Calculated properties

Ce2HfSe5 [Pnma] / r2SCAN / magnetic moment 0.25 μB/atom
CN3Zr4 [Pm-3m] / LDA (VWN) / density of states within about 0.2 eV of the Fermi level 0.295 states/eV per atom
Eu2LaO6Ta [C2/m] / r2SCAN / energy above hull 58 meV/atom / cohesive energy 6.66 eV/atom / density 7.97 g/cm³ / formation energy with spin-orbit coupling -3.330 eV/atom
Rh [P63/mmc], +1% biaxial strain in the (0001) plane / MEAM (force field) / volume 13.9 Å³/atom [observed: unstrained Rh (Fm-3m): volume 13.75 Å³/atom (diffraction)]
Cu2MnSn [Fm-3m] / r2SCAN / log moment slope with log volume 0.34 / hydrostatic bulk modulus 113 GPa
As2Ba3O16P4 [C2/c], C-for-O substitution, 8f site at (0.16, 0.43, 0.34), most favorable growth conditions for the defect / r2SCAN with HSE06 band edges / formation energy with Fermi level in mid gap 4.43 eV
MgSb3Te2 [P-3m1] / r2SCAN+rVV10 / bulk modulus 56 GPa
AlBa2BiO6 [Fm-3m] / r2SCAN / rms displacement along one axis at 298 K (Ba) 0.068 Å / rms displacement along one axis at 298 K (Bi) 0.049 Å / rms displacement along one axis at 298 K (Al) 0.065 Å / rms displacement along one axis at 298 K (O) 0.084 Å
RhPdZnIn [Pmmm] / r2SCAN / unscreened plasma energy of free electrons 4.92 eV / least unscreened plasma energy over polarisations 4.38 eV / lowest plasmon 11.56 eV / plasmonic quality −ε1/ε2 at 633 nm 0.22 / sunlight absorbed by an opaque piece 41 % / daylight through a 10 nm film 30 %
Ca2Ir4ZnGa3 [P-4m2] / r2SCAN / permittivity at 633 nm (ε1) -3.8 / permittivity at 633 nm (ε2) 22
NbSe6Ti2 [C2/m] / r2SCAN+rVV10 / wavelength (dip in reflectance) 490 nm / reflectance (dip in reflectance) 21 %
GaInMg2 [Fm-3m] / r2SCAN / permittivity at 633 nm (ε1) -17 / permittivity at 633 nm (ε2) 2.5